According to GGA-PBEsol, rock-salt HfC has an average linear thermal expansion coefficient at 300 K of 5.345 ppm/K, a Grüneisen γ(300 K) of 1.603, a CP(T = 300 K) of 37.88 J/(mol K) and a S at 298.15 K of 38.84 J/(mol K). In the lab, it shows a linear thermal expansion coefficient of 6.3 10⁻⁶/K (ceramic, mean up to the given temperature), a heat capacity of 38.2 J/(mol K) and a standard entropy of 39.5 J/(mol K) (cubic, 298 K).
At the PBEsol, harmonic level, PaPd2Ge2 (I4/mmm) (element: Ge) shows an edge ratio ν_high/ν_low of the lowest-frequency vibrational band gap calculated with PBEsol (1 if no gap opens) of 1.04, a PBEsol zero-point energy of 25.9 meV atom⁻¹, a vibrational contribution to the entropy at T = 298 K from DFT-PBEsol of 197.5 J/(mol K), an average Ge vibrational frequency (PBEsol) of 184 cm-1, a germanium mean force constant ⟨F⟩ calculated with PBEsol of 170 N/m and a PBEsol rms displacement of Ge along one axis at 0 K of 0.0419 Å.
According to PBEsol, harmonic, at constant volume, PtLa2BaO5 (P4/mbm) (element: Ba) has a constant-volume heat capacity at 298 K (PBEsol, harmonic approximation) of 191.7 J/(mol K).
According to GGA-PBEsol, In3GaSb4 (P-43m) has an average linear thermal expansion coefficient at 300 K of 5.710 ppm/K, a Grüneisen γ(300 K) of 0.632, a CP(T = 300 K) of 193.44 J/(mol K) and a S at 298.15 K of 344.72 J/(mol K).
At the GGA-PBEsol level, orthorhombic CaCl2 (Pnnm) shows a lowest ω_opt(Γ) (< 0 if imaginary) of 41.59 cm-1, an average linear thermal expansion coefficient at 300 K of 22.95 ppm/K, a Grüneisen γ(300 K) of 1.032, a CP(T = 300 K) of 72.42 J/(mol K) and a S at 298.15 K of 111.51 J/(mol K). Experimentally, it has a linear thermal expansion coefficient of 22.3 10⁻⁶/K (300 to 463 K), a heat capacity of 72.9 J/(mol K) (298.15 K, evaluated compilation) and a standard entropy of 104.6 J/(mol K).
At the GGA-PBEsol level, Pd2CaP2 (Fmmm) shows an average linear thermal expansion coefficient at 300 K of 13.93 ppm/K, a Grüneisen γ(300 K) of 2.228, a CP(T = 300 K) of 119.45 J/(mol K) and a S at 298.15 K of 161.00 J/(mol K).
At the a learned potential, harmonic, at constant volume, on a structure that the potential relaxed and DFT didn't level, Pt3Hf3Sb4 (I-43d) (element: Sb) shows a constant-volume heat capacity CV at 298 K (MLIP, harmonic approximation) of 241 J/(mol K).
According to PET-OMAD-S (machine-learned potential), rock-salt BaO has an average linear thermal expansion coefficient at 300 K of 17.81 ppm/K, a Grüneisen γ(300 K) of 2.063, a CP(T = 300 K) of 48.70 J/(mol K) and a S at 298.15 K of 74.84 J/(mol K). Measurements on it find a linear thermal expansion coefficient of 17.8 10⁻⁶/K (B1, 293 to 1148 K), a Grüneisen parameter of 1.598 (rock salt, 296 K), a heat capacity of 47.23 J/(mol K) (rock-salt, 298 K) and a standard entropy of 72.07 J/(mol K) (298 K).
According to PET-OMAD-S (machine-learned potential), hcp Mg has an average linear thermal expansion coefficient at 300 K of 25.44 ppm/K, a Grüneisen γ(300 K) of 1.556, a CP(T = 300 K) of 24.33 J/(mol K) and a S at 298.15 K of 31.42 J/(mol K). As measured, it has a linear thermal expansion coefficient of 26 10⁻⁶/K (hexagonal), a Grüneisen parameter of 1.46 (293 K), a heat capacity of 24.79 J/(mol K) and a standard entropy of 32.51 J/(mol K) (298 K).
At the PET-OMAD-S (machine-learned potential) level, ordered Sc0.5Al0.5N (R-3m) shows a lowest ω_opt(Γ) (< 0 if imaginary) of 211.9 cm-1, an average linear thermal expansion coefficient at 300 K of 7.656 ppm/K, a linear thermal expansion coefficient perpendicular to the c axis at 300 K of 7.827 ppm/K, a linear thermal expansion coefficient parallel to the c axis at 300 K of 7.315 ppm/K, a Grüneisen γ(300 K) of 1.691 and a CP(T = 300 K) of 36.34 J/(mol K).
At the PET-OMAD-S (machine-learned potential) level, NbHf2C2N (I4mm) shows a lowest ω_opt(Γ) (< 0 if imaginary) of 123.0 cm-1, an average linear thermal expansion coefficient at 300 K of 6.817 ppm/K, a Grüneisen γ(300 K) of 1.876, a CP(T = 300 K) of 115.20 J/(mol K) and a S at 298.15 K of 122.52 J/(mol K).
At the r²SCAN+D4, harmonic level, ordered LiI0.4Br0.6 (I4/mmm) shows a ratio of the frequencies just above and just below the lowest phonon gap in r2SCAN (1 for a gapless spectrum) of 1, a zero-point energy EZP from r2SCAN phonons of 25.5 meV atom⁻¹ and an entropy of lattice vibrations at 298 K at the r2SCAN level of 81.4 J/(mol K).
At the GGA-PBEsol level, hcp Ru shows a S at 298.15 K of 27.48 J/(mol K). When it is measured, the standard entropy is 6.82 cal/(mol K) (298 K, low-temperature calorimetry).
At the GGA-PBEsol level, rhombohedral Al4C3 (R-3m) shows a S at 298.15 K of 88.76 J/(mol K). Measurements on Al4C3 (R-3m) find a standard entropy of 21.26 cal/(mol K) (298 K).
At the GGA-PBEsol level, ordered Cd0.5Zn0.5S0.5Se0.5 (P3m1) shows a lowest ω_opt(Γ) (< 0 if imaginary) of 44.75 cm-1, an average linear thermal expansion coefficient at 300 K of 5.209 ppm/K, a linear thermal expansion coefficient perpendicular to the c axis at 300 K of 6.926 ppm/K, a linear thermal expansion coefficient parallel to the c axis at 300 K of 1.774 ppm/K, a Grüneisen γ(300 K) of 0.560 and a CP(T = 300 K) of 47.10 J/(mol K).
At the a learned potential, quasi-harmonic to first order, at constant pressure, on a structure that the potential relaxed and DFT didn't level, Cu5Te2Br (P212121) shows a heat capacity at constant pressure at 300 K by a learned potential of 198.4 J/(mol K).
At the a learned potential, harmonic, at constant volume, on a structure that the potential relaxed and DFT didn't level, PbGeS3 (Cc) shows a constant-volume heat capacity CV at 298 K (MLIP, harmonic approximation) of 112.0 J/(mol K).
According to GGA-PBE, B1 MgO (at 1.5 GPa) has an average linear thermal expansion coefficient at 300 K of 10.88 ppm/K, a Grüneisen γ(300 K) of 1.586, a CP(T = 300 K) of 37.94 J/(mol K) and a S at 298.15 K of 27.96 J/(mol K). Measurements on MgO (Fm-3m) at ambient pressure find a linear thermal expansion coefficient of 13.5 10⁻⁶/K (approximate), a Grüneisen parameter of 1.54 (300 K, from measured expansion), a heat capacity of 37.15 J/(mol K) (single crystal, 298 K, macrocrystal) and a standard entropy of 26.94 J/(mol K) (298.15 K).
According to PBEsol with the coupling to phonons, Ag2Na (Fd-3m) has a Sommerfeld coefficient of 2.31 mJ/(mol K²). Experimentally, it has a Sommerfeld coefficient of 2.7 mJ/(mol K²) (corrected for about 5 wt% of silver impurity, from the low-temperature heat capacity, on a polycrystal).
According to PET-OMAD-S (machine-learned potential), RuRh (P-3m1) has a lowest ω_opt(Γ) (< 0 if imaginary) of 124.0 cm-1, an average linear thermal expansion coefficient at 300 K of 6.822 ppm/K, a linear thermal expansion coefficient perpendicular to the c axis at 300 K of 5.678 ppm/K, a linear thermal expansion coefficient parallel to the c axis at 300 K of 9.109 ppm/K, a Grüneisen γ(300 K) of 2.198 and a CP(T = 300 K) of 46.96 J/(mol K).
According to PET-MAD, harmonic (on a structure that the potential relaxed and DFT didn't), In3AgSr (I4mm) (element: Sr) has an ω_upper/ω_lower of the lowest phonon gap (MLIP, 1 if none) of 1.19, an EZP (ML potential) of 17.5 meV atom⁻¹, a vibrational contribution to the entropy at T = 298 K (ML potential) of 236.5 J/(mol K), a constant-volume heat capacity CV at 298 K (MLIP, harmonic approximation) of 122.5 J/(mol K), a Sr-projected average phonon frequency ⟨ω⟩ (ML potential) of 85 cm-1 and an rms displacement of Sr along one axis at 298 K from a machine-learned potential of 0.127 Å.
According to GGA-PBEsol, ZnSr2N2 (I4/mmm) has an average linear thermal expansion coefficient at 300 K of 11.19 ppm/K, a Grüneisen γ(300 K) of 1.242, a CP(T = 300 K) of 109.45 J/(mol K) and a S at 298.15 K of 141.70 J/(mol K).
At the r²SCAN, harmonic level, Be3Cu2Zr (P6/mmm) shows a ratio of the frequencies just above and just below the lowest phonon gap in r2SCAN (1 for a gapless spectrum) of 1.04, a zero-point energy EZP from r2SCAN phonons of 57.8 meV atom⁻¹ and an entropy of lattice vibrations at 298 K at the r2SCAN level of 125.4 J/(mol K).
According to PET-OMAD, quasi-harmonic to first order, at constant pressure (on a structure that the potential relaxed and DFT didn't), TiTc2Al (Fm-3m) has a heat capacity at constant pressure at 300 K by a learned potential of 91.6 J/(mol K).